Computed values

According to HSE06+D3, In4Se3 (space group Pnnm) has a Debye characteristic temperature of 204 K. When it is measured, the Debye temperature is 198 K (from elastic constants, ultrasonic pulse-echo).
At the HSE06+D3 level, CdMg₃ (space group P6₃/mmc) shows a Debye characteristic temperature of 349 K. In the lab, CdMg3 (P63/mmc) shows a Debye temperature of 290 K.